DFT results

PBE0@PBE run on CuAu-ordered Ga2PAs (space group P-4m2), +2.25% biaxial strain in the (001) plane finished: computed energy band gap = 2.22 eV; vs lab value: unstrained Ga2PAs (alloy, F-43m): band gap = 2.0 eV (300 K)
anisotropic Eliashberg theory in PBEsol run on orthorhombic NaGa2 (space group Imma) finished: superconducting transition temperature from anisotropic Eliashberg theory = 4.2 K